- SnIn2LiSr (I4mm, no. 107): HSE06 ΔHf -0.45 eV atom⁻¹
- TiCr2 (Fd-3m): r2SCAN ν_VRH 0.334, longitudinal sound velocity vl (polycrystalline) 7.080 km s⁻¹, polycrystalline shear wave velocity 3.533 km s⁻¹, θD^el 499.0 K
- Ti2Al2PbO8 (P-3, no. 147): r2SCAN shifted to the HSE06 gap refractive index n (λ → ∞) 1.84, ion-clamped dielectric constant 3.38, n at 589 nm 1.88, double refraction at long wavelengths 0.041, birefringence (λ = 589 nm) 0.046, reciprocal dispersive power 32
- a-Si-Hf-Ge-O (cation ratio Si:Hf:Ge = 42:32:26): r2SCAN+rVV10 (remark: a learned potential made the glass; the cells have voids) volumetric mass density 4.63 g/cm^3
- Mo2WTa (P4/mmm, no. 123), neutral tantalum-on-tungsten antisite defect, simulation box of 32 atoms: r2SCAN average DOS within approximately ±0.4 eV of the Fermi level 0.463 states/eV per atom
- CSe2 (R-3c), at 1 GPa: G0W0+BSE binding energy Eb of the lowest-energy direct exciton 1.427 eV, n(589 nm) with excitonic effects 2.174
- CuLa7Br12 (R-3, no. 148): HSE06 calculated band gap Eg 0.00 eV
- SrBiAs (Cmcm): r2SCAN+rVV10 crystal density 6.85 g/cm^3
- Co2BaH6 (P6/mmm, no. 191): r2SCAN magnetic moment per atom 0.30 μ_B/atom
- hafnium disulphide (HfS2) (R-3m, no. 166), nanosheet, 3 monolayers: optB88-vdW hole effective mass (harmonic mean over directions) 0.272 mₑ
- C10H4N4S4 (P21/c, no. 14), under 6 GPa pressure: r2SCAN+rVV10 hole effective mass (harmonic mean over directions) 0.722 mₑ
- TiScLi2O4 (Imm2, no. 44): r2SCAN+U average Li Bader charge 0.90 e, average Sc Bader charge 2.04 e, average Ti Bader charge 2.03 e, average O Bader charge -1.47 e
- NiScS2 (P3m1): r2SCAN maximum ρλ over the transport axes 31.5 ×10⁻¹⁶ Ω m², degree of transport spin polarisation -59 %
- bilayer LuOBr: r2SCAN+rVV10 (remark: this method failed a lab check: normal stiffness) normal stiffness Kn 39.7 GPa/nm
- YDS (Y2Si2O7) (P21/m, no. 11): Boltzmann equation in r2SCAN coherence fraction κC/(κP + κC) at 300 K from r2SCAN BTE calculations 4.64 %, max/min LTC anisotropy at 300 K (DFT-r2SCAN + BTE) 1.15, lattice thermal conductivity along the least conductive direction at 300 K (BTE, r2SCAN) 6.99 W/m-K, mean fractional phonon linewidth at T = 300 K from r²SCAN Boltzmann transport calculations 1.53 %, average lattice thermal conductivity at 300 K (r2SCAN) 7.4 W/m-K; vs lab value: Y2Si2O7 (C2/m): thermal conductivity = 6.5 W/(m K) (polycrystal, 295 K, TDTR on single grains)
- magnesium orthotellurate (Mg3TeO6) (R3, no. 146), hydrogen interstitial: r2SCAN with HSE06 band edges ZPL (h⁺ capture at q = 0) 4.16 eV, Franck-Condon shift dFC for capture of a hole by a center of charge 0 1.55 eV, average phonon energy for hole capture in charge state 0 67 meV, lower bound to the Huang-Rhys S factor for hole capture at a centre in charge state 0 23.0, classical NMP hole-capture barrier (initial charge state 0) 1.10 eV, photoluminescence peak energy for radiative recombination of a valence-band hole with the defect in charge state 0 2.61 eV